{"compound": "ZrCuSiAs-type AsLaOZn", "space_group": "P4/nmm, no. 129", "system": "negative charge carriers (e⁻)", "method": "HSE06 + SOC", "Seebeck coefficient at 600 K and a carrier concentration of 1e+18 cm⁻³ [uV/K]": -438, "Seebeck coefficient at 600 K and a carrier concentration of 1e+19 cm⁻³ [uV/K]": -246, "Seebeck coefficient at 600 K and a carrier concentration of 1e+20 cm⁻³ [uV/K]": -97}
{"compound": "monoclinic Cs₃Dy₂PmTe₆", "space_group": "C2/m, no. 12", "method": "r2SCAN+rVV10 shifted to the HSE06 gap", "static refractive index n(0)": 2.48, "electronic dielectric constant": 6.14, "refractive index at 589 nm": 2.78, "optical anisotropy Δn in the long-wavelength limit": 0.118, "birefringence at a wavelength of 589 nm": 0.225, "energy at which direct absorption first reaches 1 per micrometre [eV]": 2.74}
{"compound": "C9H9ClO", "space_group": "Fdd2", "method": "r2SCAN+rVV10", "E above hull [meV atom⁻¹]": 173, "atomization energy per atom [eV/atom]": 4.89, "mass density [g/cm3]": 1.42}
{"compound": "TeI4", "space_group": "I41/amd", "system": "+1.2% biaxial strain in the (001) plane", "method": "rev-vdW-DF2", "direction-averaged hole mass mh (harmonic mean) [mₑ]": 1.579, "strain energy [meV atom⁻¹]": 0.711, "average in-plane stress (tensile positive) [GPa]": 0.248}
{"compound": "cubic K₄O₁₂PaTa₃", "space_group": "Im3̄m, no. 229", "method": "DFT-r2SCAN", "E above hull [meV atom⁻¹]": 33, "atomization energy per atom [eV/atom]": 6.39, "mass density [g/cm3]": 6.83, "ΔHf (incl. SOC) [eV/atom]": -3.008}
{"compound": "FeCo14Ni", "space_group": "Amm2", "method": "r2SCAN + SOC", "orbital magnetic moment of nickel with spins along the b axis [μB]": 0.039, "Ni orbital magnetic moment (spin quantization axis along c) [μB]": 0.039}
{"compound": "tetragonal AgCuIn₂Se₄", "space_group": "I4̄2m, no. 121", "method": "MS2", "theoretical band gap [eV]": 0.00, "expt.": "AgCuIn2Se4 (alloy, I-42d): band gap 1.09 eV (film, 300 K, optical transmission)"}
{"compound": "triclinic AsGa₂InNSb", "space_group": "P1, no. 1", "method": "DFT-r2SCAN", "V/N [Å^3/atom]": 21.5}
{"compound": "Al4P3As", "space_group": "Amm2", "system": "neutral As vacancy, 32-atom cell", "method": "DFT-r2SCAN", "average outward displacement of the defect's nearest neighbors [Å]": -0.161, "maximum host-atom displacement Δr_max [Å]": 0.420}
{"compound": "quadruple perovskite Cu₃Fe₄NdO₁₂", "method": "r2SCAN+U", "average self-force constant of Nd [N/m]": 170, "average self-force constant of Cu [N/m]": 356, "average self-force constant of Fe [N/m]": 232, "average self-force constant of O [N/m]": 202}
{"compound": "zinc blende CdS", "space_group": "F4̄3m, no. 216", "system": "temperature: 300", "method": "r2SCAN+rVV10", "κph ∥ c (300 K, BTE, r2SCAN) [W/(m K)]": 12.75, "expt.": "CdS (P63mc): thermal conductivity 20 W/(m K) (along c, 300 K)"}
{"compound": "tetragonal O₆Sn₂Ti", "space_group": "P4₂/mnm, no. 136", "method": "DFT-r2SCAN", "average self-force constant of Ti [N/m]": 291, "average self-force constant of Sn [N/m]": 410, "average self-force constant of O [N/m]": 225}
{"compound": "Bi6Cu3S10I", "space_group": "Pnma", "method": "DFT-r2SCAN", "V/N [Å^3/atom]": 24.2, "expt.": "volume 23.98 Å³/atom (296 K, diffraction)"}
{"compound": "tetragonal C₅Si₄Ti", "space_group": "I4̄, no. 82", "method": "DFT-PBEsol", "lowest optical-branch frequency at the BZ center (negative for an imaginary mode) [cm^-1]": 284.4}
{"compound": "monoclinic FO₃PSr", "space_group": "P2₁/c, no. 14", "method": "DFT-r2SCAN", "V/N [Å^3/atom]": 13.6}
{"compound": "monoclinic O₂SnV", "space_group": "C2/m, no. 12", "method": "r2SCAN+U", "mass density [g/cm3]": 6.14}
{"compound": "MnP-type PtGe", "space_group": "Pnma", "method": "DFT-r2SCAN", "average self-force constant of Pt [N/m]": 136, "average self-force constant of Ge [N/m]": 147}
{"compound": "tetragonal BaIn₂Mg₂", "space_group": "I4/mmm, no. 139", "method": "r2SCAN+rVV10", "elongation of the crystal's equilibrium form": 1, "ECS flatness": 1.06, "area fraction of the dominant facet family in the Wulff shape [%]": 44, "surface energy weighted by Wulff facet area fractions [J/m²]": 0.82, "formation energy of a 5 nm nanoparticle [eV/atom]": -0.228, "Wadell sphericity of the Wulff polyhedron": 0.96}
{"compound": "cubic H₆K₂Pd", "space_group": "Fm3̄m, no. 225", "system": "keeping the Rb₂PdH₆ lattice", "method": "DFT-PBEsol", "lowest optical-branch frequency at the BZ center (negative for an imaginary mode) [cm^-1]": 85.79, "orientationally averaged electronic relative permittivity εr,∞": 2.747, "orientationally averaged refractive index in the long-wavelength limit": 1.657, "linear birefringence (e-ray index minus o-ray index)": 0.000}
{"compound": "Ga₂AsP(112) [zincblende (110)]/SiC(110) (F4̄3m) heterostructure", "method": "r2SCAN+rVV10 with HSE06 band edges", "ΔEv (film relative to the substrate) [eV]": 0.99, "ΔEc (film relative to the substrate) [eV]": 0.53}
{"compound": "tetragonal Ir₅La₈Rh", "space_group": "I4̄, no. 82", "method": "DFT-r2SCAN", "ρλ along the worst axis [×10⁻¹⁶ Ω m²]": 29.0}
{"compound": "CsNaAl2Cl8", "space_group": "R-3", "method": "DFT-HSE06", "theoretical band gap [eV]": 7.01}
{"compound": "tetragonal AgCu₂SbTe₄", "space_group": "I4̄2m, no. 121", "method": "SCAN+rVV10", "electronic density of states near the Fermi level (within about 0.2 eV) [states/eV per atom]": 0.191}
{"compound": "rhombohedral CaIrO₆Sr₃", "space_group": "R3̄c, no. 167", "system": "N replacing O, 1 out of 24", "method": "r2SCAN+D3(BJ)-ATM", "remark": "doubtful: the cells may differ in a second way, such as a distortion that only some of them made, so their differences needn't come from the stated change", "substitutional energy [eV]": 3.58}
{"compound": "Ca2MgRhO6", "space_group": "P21/c", "method": "DFT-r2SCAN", "E above hull [meV atom⁻¹]": 23, "atomization energy per atom [eV/atom]": 5.03, "mass density [g/cm3]": 4.43}
{"compound": "orthorhombic CuS₅Sn₂Ti", "space_group": "Cmc2₁, no. 36", "method": "DFT-HSE06", "theoretical band gap [eV]": 0.00}
{"compound": "monoclinic Ag₃Ca₂Ga", "space_group": "Cm, no. 8", "method": "DFT-r2SCAN", "elastic modulus c44 [GPa]": 16.1, "elastic modulus c55 [GPa]": 18.3, "elastic modulus c66 [GPa]": 20.6, "elastic modulus c15 [GPa]": 3.4, "elastic modulus c25 [GPa]": 9.9, "elastic modulus c35 [GPa]": 3.9}
{"compound": "hexagonal BBaF₁₀P", "space_group": "P6̄2m, no. 189", "method": "DFT-r2SCAN", "maximum clamped-ion Pockels coefficient [pm/V]": 0.04}
{"compound": "rhombohedral Al₂F₉Tl₃", "space_group": "R3̄c, no. 167", "method": "DFT-r2SCAN", "formation energy from the elements [eV/atom]": -3.04}
{"compound": "YIrZn4", "space_group": "F-43m", "method": "DFT-r2SCAN", "elastic modulus c11 [GPa]": 229, "elastic modulus c12 [GPa]": 85.2, "elastic modulus c44 [GPa]": 64.6}
{"compound": "CaFe3Ti4O12", "space_group": "Im-3", "system": "neutral Ti vacancy, Ti-rich", "method": "r2SCAN+U", "net moment change [μB]": 4}
{"compound": "TaO₂(110) contact to Sr₃Ti₂O₇(001)", "method": "r2SCAN+rVV10 with HSE06 band edges", "remark": "this method failed a lab check: a barrier's change between two metals on one substrate", "n-type barrier height [eV]": 1.09, "p-type barrier height [eV]": 2.37}